DFT results

Q: What does DFT-HSE06 give for monoclinic Rb2CeSnS4 in P2/m, No. 10?
A: The calculated E_g is 0.91 eV.

Task: estimate the DFT-PBEsol result for wurtzite BeO.
Answer: lowest q = 0 optical phonon frequency ν_opt (minus sign if imaginary) 324.0 cm-1, mean phonon thermal conductivity κ_ph at a temperature of 300 K 357.5 W/mK, lattice thermal conductivity perpendicular to the c axis at 300 K 358.3 W/mK, c-axis phonon thermal conductivity κ_ph at T = 300 K 355.9 W/mK and mean κ_lat of the monoisotopic crystal at T = 300 K 364.9 W/mK
In the lab, it shows a thermal conductivity of 250 W/(m K) (wurtzite, ceramic), a thermal conductivity of 370 W/(m K) (bromellite, in the basal plane) and a thermal conductivity of 209 W/(m K) (311 K).

Q: What does r2SCAN+rVV10 give for monoclinic HgGeI4 in C2/m, No. 12?
A: The mean atoms-in-molecules (AIM) charge on Hg is 0.52 e, the mean atoms-in-molecules (AIM) charge on Ge is 0.75 e and the mean atoms-in-molecules (AIM) charge on I is -0.32 e.

Q: What does DFT-r2SCAN give for a (010) slab of orthorhombic Cs3LiGe4 in Pnma, No. 62?
A: The γ_surf is 0.30 J/m2.

Task: estimate the DFT-r2SCAN result for tetragonal La2FeIr4P3 in P-4m2, No. 115.
Answer: plasma energy 2.00 eV, square root of the mean-square Fermi velocity 2.92 ×10⁵ m/s, bulk resistivity × electron mean free path 37.4 ×10⁻¹⁶ Ω m², smallest principal plasma frequency 1.19 eV, ω_p,max 2.30 eV and resistivity–mean free path product along the best axis 28.6 ×10⁻¹⁶ Ω m²

Task: estimate the r2SCAN+rVV10 result for cubic Rb3AuO(110) covered by cubic NaCl(110), coincidence cell 2.
Answer: work of separation per unit area 0.447 J/m2, shortest nearest-neighbor distance across the interface 2.17 Å and interfacial dipole 1.48 eV

Q: What does DFT-r2SCAN give for a (0001) slab of hexagonal MoNiP2 in P63/mmc, No. 194 (terminated by a half-occupied layer of Ni, with P beneath)?
A: The γ_surf is 1.97 J/m2.

Task: estimate the DFT-r2SCAN result for monoclinic Ca3Au3Ga8 in C2/m, No. 12.
Answer: mean atoms-in-molecules (AIM) charge on Ca 1.39 e, mean atoms-in-molecules (AIM) charge on Au -1.23 e and mean atoms-in-molecules (AIM) charge on Ga -0.06 e

Task: estimate the WC result for RbPbRhF6 in F-43m (at 6 GPa) (remark: doubtful).
Answer: m_h* (harmonic average over directions) 4.781 m_0

Task: estimate the DFT-r2SCAN result for tetragonal La2WC2 in P42/mnm, No. 136.
Answer: La 5d partial density of states at the Fermi level per eV per La atom 0.57, La 4f partial density of states at the Fermi level per eV per La atom 0.14, W 5d partial density of states at the Fermi level per eV per W atom 0.85 and C 2p partial density of states at the Fermi level per eV per C atom 0.20

Q: What does DFT-r2SCAN give for rhombohedral SiO2 in R32, No. 155 (10 GPa)?
A: The mean atomic volume is 13.6 A^3/atom.
As measured, SiO2 (P3221) at ambient pressure has a volume of 12.54 Å³/atom (diffraction).

Task: estimate the DFT-HSE06 result for tetragonal SrCaCu4O4 in I-4m2, No. 119 ([100], [001] shear strain component = +6.75%) (remark: doubtful: the cells may differ in a second way, such as a distortion that only some of them made, so their differences needn't come from the stated change).
Answer: calculated E_g 2.89 eV